DFT results

crystal & space group & system & functional & remark & result & experiment \\
\hline
CaB2SeO6 & P32 & no spin & r2SCAN & - & density ρ 3.30 g/cm³; cohesive energy per atom 5.71 eV per atom & - \\
non-crystalline Se-Te-Ge (33 at.% Te and 17 at.% Ge, balance Se) & - & - & r²SCAN+rVV10 & a learned potential made the glass; its conductivities tend to be high & glass-limit thermal conductivity at room temperature from Cahill's formula 0.24 W/(m K); high-temperature limit of the Cahill-Pohl minimum thermal conductivity 0.25 W/(m K); longitudinal sound speed cL 2.16 km s⁻¹; shear wave velocity 1.17 km s⁻¹ & - \\
VNa₅Cl₈ & Cmmm & - & r²SCAN+U+rVV10 & - & Weiss temperature θW -1.0 K & - \\
ThCu₂Ba₂Te₅ & C2/m & - & r²SCAN+rVV10 & - & electron effective mass along [010] 0.33 m0; electron effective mass along an axis tilted 3 degrees from [10−1] 0.35 m0; electron effective mass along an axis tilted 20 degrees from [101] 1.2 m0 & - \\
Hf₅Ge₃(001) slab & I4/mcm & - & r2SCAN & - & work function Φ 3.6 eV & - \\
Sn₃Cd₃Se₅Te & P3m1 & on the lattice of Cd3Zn3Se5Te & PBEsol & - & density of states within about 0.4 eV of the Fermi energy 0.329 states/eV per atom & - \\
SbNbO4 & Cmc21 & +1.6% biaxial strain in the (001) plane & PBEsol & - & frequency of the lowest Γ-point optical mode (negative values denote imaginary frequencies) 35.13 1/cm & - \\
NbTaAsP & Pmm2 & -2% biaxial strain in the (001) plane & PBEsol & - & average volume per atom 16 Å3/atom & - \\
Pt₂Co₂O₇ & Fd-3m & - & r²SCAN+U & - & reflectance trough wavelength 590 nm; reflectance at the dip minimum 12 % & - \\
TlCu₂O₁₀Se₂ & C2/m & - & r2SCAN & has imaginary modes; without LO-TO splitting & top zone-centre optical mode 949 1/cm & - \\
Sr3TlBi2 & Immm & - & r²SCAN+rVV10 & - & spectral width of the hyperbolic regime 0.53 eV; mean imaginary dielectric constant ε₂ due to interband transitions at wavelengths of 800 to 2500 nm 5.1 & - \\
Fm-3m Co2FeAl(111) on C2/c LaNbO4(22-1) & - & - & r²SCAN+rVV10 & - & closest atomic contact across the interface 1.75 angstrom; interface dipole potential step ΔV 0.568 eV & - \\
Mg3TaPd4 & P4/mmm & - & PBEsol & - & average volume per atom 16 Å3/atom & - \\
CBTS & P3₁21 & point defect Sb_Sn & r²SCAN with HSE06 band edges & - & ZPL position for hole capture by a center of charge 0 0.88 eV; relaxation energy E_rel (hole capture, initial charge 0) 0.24 eV; average vibrational quantum for hole capture by a center of charge 0 27 meV; lower bound to the Huang-Rhys S factor for hole capture at a centre in charge state 0 8.7; classical barrier ΔEb for non-radiative hole capture in the 0 charge state 0.45 eV; emission peak energy for radiative hole capture in charge state 0 0.65 eV & - \\
CoY₂O₅ & Pnma & - & r²SCAN+U & - & number of electrons in occupied 4d states per Y atom 1.1; DOS-weighted average of E − EF over occupied Y 4d states -2.69 eV; number of electrons in occupied 3d states per Co atom 6.8; DOS-weighted average of E − EF over occupied Co 3d states -4.53 eV; number of electrons in occupied 2p states per O atom 4.9; DOS-weighted average of E − EF over occupied O 2p states -2.26 eV & - \\
Sn₄Pd₂Ni & R-3m & - & r2SCAN & - & number of electrons in occupied 5p states per Sn atom 2.5; DOS-weighted average of E − EF over occupied Sn 5p states -3.46 eV & - \\
alpha-chromium phosphate & - & - & r²SCAN+U & - & Néel temperature TN 19 K; T_ord (mean field) 55 K; Weiss temperature θW -13 K; magnon bandwidth 11 meV; highest magnon speed 1.6 km s⁻¹; lowest magnon propagation speed 0.98 km s⁻¹ & CrPO4 (β, CrVO4 type, Cmcm): Néel temperature = 22 K \\
Cs3YSc2Se6 & C2/m & - & r²SCAN+rVV10 & - & ⟨q_Bader⟩(Cs) 0.77 e; ⟨q_Bader⟩(Y) 1.97 e; ⟨q_Bader⟩(Sc) 1.83 e; ⟨q_Bader⟩(Se) -1.32 e & - \\
Mg3ZnSe4 & Pmn21 & temperature: 900, bands: hse06, carriers: holes, doping: 19 & AMSET without the carriers' screening of phonons (r²SCAN's bands fitted to HSE06's, with spin-orbit coupling) & - & hole mobility at 900 K (AMSET) 2 cm2/V·s; AMSET-calculated p-type mobility at 900 K along the axis with the second-highest mobility 2 cm2/V·s; relative contribution of polar optical phonons to hole scattering in the pure crystal at 900 K 94 %; 1/τ_POP (holes, pure crystal, 900 K) 437.6 per ps; hole drift mobility μ computed using AMSET at a carrier density of 10¹⁹ cm⁻³ and 900 K 2 cm2/V·s; hole conductivity σp from AMSET (10¹⁹ holes/cm³, 900 K) 4 S/cm & - \\
3C-silicon carbide & - & Al_Si–V_Si & r2SCAN & Al_Si–v_Si(-1) can rearrange into a lower defect; Al_Si–v_Si can rearrange into a lower defect & (−/2−) thermodynamic transition level above the valence band edge 1.38 eV & - \\
AgAu & C2/m & - & PBEsol & - & lattice parameter c 4.124 angstrom; average nearest-neighbor distance 2.852 angstrom; mean bond length at the Ag site for 12-fold coordination 2.874 angstrom & - \\
C11H11BrO2 & P-1 & - & r²SCAN with spin–orbit coupling & - & valence-band spin splitting Δv 0.00 meV; spin-splitting parameter α of the valence band 0.00 eV Å; conduction-band spin splitting 0.00 meV; spin-splitting coefficient αCB 0.00 eV Å & - \\
Au₃Cu₄ & I4/mmm & - & r2SCAN & - & L* 86; CIELAB red-green coordinate a* 2; b* 9; C*ab 10 & - \\
ordered CdSe₀.₅Te₀.₅ & I-42d & - & SCAN+rVV10 & - & average volume per atom 31 Å3/atom & - \\
P in W at 900 K & - & - & r2SCAN & - & grain boundary segregation free energy -2.430 eV; segregation energy at the most favorable site -2.873 eV; solute relaxation volume -3.850 Å^3 & - \\
La3YTe6 & Pnnm & - & r²SCAN+rVV10 & - & number of electrons in occupied 5p states per Te atom 4.5; DOS-weighted average of E − E_VBM over occupied Te 5p states -2.30 eV & - \\
rubidium auride & P6₃/mmc & - & r2SCAN & - & average volume per atom 42 Å3/atom & RbAu (Pm-3m): volume = 34.41 Å³/atom (293 K, diffraction) \\
Ag₂Br₄Cl & C2/m & - & HSE06 & - & computed band gap 0.4 eV & - \\
antiperovskite Sr3SbN & Pm-3m & - & r²SCAN+rVV10 & - & density ρ 4.81 g/cm³; energy above the convex hull of competing phases -105 meV atom⁻¹; cohesive energy per atom 3.85 eV per atom & - \\
Au₃PtBa₈ & C222 & - & r2SCAN & - & plasma energy 2.02 eV; Fermi velocity vF (rms) 3.26 ×10⁵ m/s; figure of merit ρ0λ 41.3 ×10⁻¹⁶ Ω m²; lowest plasma frequency ωp 1.97 eV; maximum Drude plasma frequency 2.10 eV; product of bulk resistivity and mean free path (ρ0λ) along the optimal axis 40.1 ×10⁻¹⁶ Ω m² & - \\
chalcopyrite SnBeP₂ & - & holes & r²SCAN with spin–orbit coupling & - & S (600 K, doping 1e+18 cm⁻³) 590 μV K⁻¹; S (600 K, doping 1e+19 cm⁻³) 394 μV K⁻¹; S (600 K, doping 1e+20 cm⁻³) 213 μV K⁻¹; S (600 K, doping 1e+21 cm⁻³) 78 μV K⁻¹ & - \\
CuLaSi₂ & Cmcm & - & r2SCAN & - & number of electrons in occupied 5d states per La atom 2.4; DOS-weighted average of E − EF over occupied La 5d states -2.89 eV; number of electrons in occupied 4f states per La atom 0.2; DOS-weighted average of E − EF over occupied La 4f states -2.07 eV; number of electrons in occupied 3d states per Cu atom 9.7; DOS-weighted average of E − EF over occupied Cu 3d states -3.81 eV & - \\